Calculated properties

## mawsonite (Cu₆Fe₂SnS₈), under biaxial strain of +3% in the (001) plane
PET-OMat-S (machine-learned potential) results
remark: not the ground state
volume: 18 A^3/atom
experiment: unstrained Cu6Fe2SnS8 (P-4m2): volume 18.22 Å³/atom (diffraction)

## orthorhombic Hf₂NbAl intermetallic (space group Cmcm)
DFT (PBEsol) results
volume: 19 A^3/atom

## rhombohedral Sb₂S₃ (diantimony trisulfide) (space group R3̄c), at a pressure of 0.5 GPa
DFT (PBEsol) results
remark: doubtful: it relaxed to a cell whose proportions differ from the given one's by over 8%
volume: 26 A^3/atom
experiment: Sb2S3 (Pnma) at ambient pressure: volume 24.22 Å³/atom (128 K, diffraction)

## rhombohedral K₈HBr₃Cl₄ (space group R3̄m)
r2SCAN+rVV10 results
volume: 32 A^3/atom

## hexagonal InHfS₂ (indium hafnium sulfide) (space group P6₃/mmc)
rev-vdW-DF2 results
volume: 22 A^3/atom

## rhombohedral ScAs₃Te₆ (space group R3m)
HSE06+D3(BJ) results
volume: 26 A^3/atom

## tetragonal GdCo₂Ge₂ (gadolinium cobalt germanide) (space group I4/mmm)
r2SCAN meta-GGA results
volume: 16 A^3/atom

## In4NSb2As (space group Cm)
DFT-LDA results
volume: 27 A^3/atom

## monoclinic NdTa₃O₉ (neodymium tantalum oxide) (space group P2₁/m)
r2SCAN+rVV10 results
volume: 13 A^3/atom
experiment: volume 12.79 Å³/atom (diffraction)

## orthorhombic perovskite NdRhO₃
r2SCAN meta-GGA results
volume: 12 A^3/atom
experiment: volume 12.01 Å³/atom (294 K, diffraction)

## monoclinic AuCdI₃ (gold cadmium iodide) (space group C2/m)
HSE06+D3(BJ) results
volume: 33 A^3/atom

## TiSSe (space group Pmn21)
vdW-DF3-opt2 results
volume: 21 A^3/atom

## Cu2AuAl (space group I4/mmm)
r2SCAN meta-GGA results
volume: 14 A^3/atom

## monoclinic Co₄Pt₃Mn₂ intermetallic (space group C2/m), under biaxial strain of -3.6% in the (001) plane
PET-OMat-S (machine-learned potential) results
volume: 13 A^3/atom

## KH3PO3F (space group P21/c)
r2SCAN meta-GGA results
volume: 12 A^3/atom
experiment: volume 12.70 Å³/atom (diffraction)

## rhombohedral Y₂GaTe (yttrium gallium telluride) (space group R3̄m)
WC results
volume: 26 A^3/atom

## Zn2Ti3O8 (space group Cmce)
r2SCAN meta-GGA results
volume: 11 A^3/atom

## monoclinic Cd₂Ta₂O₇ (cadmium pyrotantalate) (space group C2/m)
DFT (PBEsol) results
volume: 15 A^3/atom
experiment: Cd2Ta2O7 (Fd-3m): volume 12.71 Å³/atom (diffraction)

## KF (space group Fm-3m)
PBE0 results
volume: 19 A^3/atom
experiment: volume 19.11 Å³/atom (diffraction)

## Mg3Ag (space group P63/mmc)
r2SCAN meta-GGA results
volume: 20 A^3/atom

## monoclinic K₃ScTe₃ (potassium scandium telluride) (space group C2/m)
r2SCAN+rVV10 results
volume: 41 A^3/atom

## cubic Ba₂₆HfCO₂₆ (space group Fm3̄m)
r2SCAN0 results
volume: 21 A^3/atom

## cubic PtCuZnGa intermetallic (space group F4̄3m)
r2SCAN meta-GGA results
volume: 14 A^3/atom

## AlB2N2P (space group I-4m2), +3% uniaxial strain along [110]
PET-OMAD-S+D3(BJ) (machine-learned potential) results
volume: 9 A^3/atom